rhombohedral CoFe [R-3m]; mBEEF; calculated band gap 0.00 eV; vs experiment: CoFe (phase not stated): band gap = 0 eV (metallic, no gap)
NdCoB5O10 [P21/c]; HSE06 (remark: 4f levels left out); calculated band gap 5.06 eV
rhombohedral Tc4Os4CN [R-3m]; r²SCAN; calculated band gap 0.00 eV
monoclinic MgAgInSe3 [Cm]; HSE12s; calculated band gap 1.32 eV
La2AgP2O [C2/m]; HSE06; calculated band gap 0.60 eV
P21/c clinopyroxene LiScSi2O6; HSE06; calculated band gap 7.06 eV
triclinic Zr2ON2 [P1]; HSE06; calculated band gap 2.75 eV
hexagonal ScZn2(11-20) surface [P6/mmm], 10.7 Å film; TASK; calculated band gap 0.00 eV
rhombohedral MoMn3Te8 [R-3m]; rev-vdW-DF2; calculated band gap 0.00 eV
monoclinic SbNO [Cc]; HSE06; calculated band gap 2.69 eV
trigonal Cu2MgO4 [P3m1]; HSE06; calculated band gap 0.00 eV
monoclinic Pt2CuAl4 [C2/m], on the lattice of Ni2CuAl4; HSE06; calculated band gap 0.00 eV
cubic Hf2Rh6C [Fm-3m]; HSE06; calculated band gap 0.00 eV
tetragonal Cu2Ge [P4/nmm]; rMS-RPBEl; calculated band gap 0.00 eV
Ni2CoCuIn2 [P3m1], -1.5% biaxial strain in the (0001) plane; PBEsol; calculated band gap 0.00 eV
orthorhombic YAlN2(010) surface [Pna2_1], 14.0 Å film; r²SCAN+D3(BJ)-ATM; calculated band gap 2.53 eV
InGa4PAs4 [R3m]; r²SCAN; calculated band gap 0.54 eV
monoclinic zirconium titanate [C2], -1.5% biaxial strain in the (001) plane; LDA; calculated band gap 2.42 eV; vs experiment: unstrained ZrTiO4 (alloy, Pbcn): band gap = 3.65 eV (diffuse reflectance at room temperature)
tetragonal K2NaNbSe4(100) surface [I-42m], 4.0 Å film; TASK; calculated band gap 2.95 eV
orthorhombic Ag4Au3 [Immm]; r²SCAN; calculated band gap 0.00 eV
rhombohedral Al5As2Sb3 [R3m]; MN15; calculated band gap 2.56 eV
monoclinic Ag2HgIBr3 [Cm]; HSE06; calculated band gap 1.77 eV
orthorhombic rubidium pentasulfide [P2_12_12_1]; HSE06; calculated band gap 2.73 eV
monoclinic calcium dialuminate [C2/c]; r²SCAN; calculated band gap 4.77 eV
NaTl2Sc3F12 [R-3m]; HSE06; calculated band gap 6.52 eV
tetragonal Mg2GeP2Se [I-4m2]; HSE06; calculated band gap 1.38 eV
orthorhombic Sc11Mg9Pt4 [Cmmm]; r²SCAN; calculated band gap 0.00 eV
rhombohedral Cs2PbS2O8 [R-3m]; evGW0@PBEsol; calculated band gap 6.44 eV
TaRhPb [F-43m]; HSE06; calculated band gap 1.53 eV
hexagonal RaCuAs [P6_3/mmc]; HSE06; calculated band gap 0.15 eV
rhombohedral La2GeI2 [R-3m]; HSE06; calculated band gap 0.73 eV
monoclinic TiMo5 [C2/m]; r²SCAN; calculated band gap 0.00 eV